First-principles data

triclinic AgC2N2H4S [P-1, no. 2]
functional: r2SCAN+rVV10
calculated band gap: 3.4 eV

LuGa3 [I4/mmm]
functional: PBEsol
calculated band gap: 0.0 eV
experimental value: LuGa3 (Pm-3m): band gap 0 eV (a metal, no gap)

monoclinic Rb2CeAg2S4 [C2/m, no. 12]
functional: HSE06
calculated band gap: 1.4 eV

Ba5P3H [P63/mcm]
functional: HSE06
calculated band gap: 1.3 eV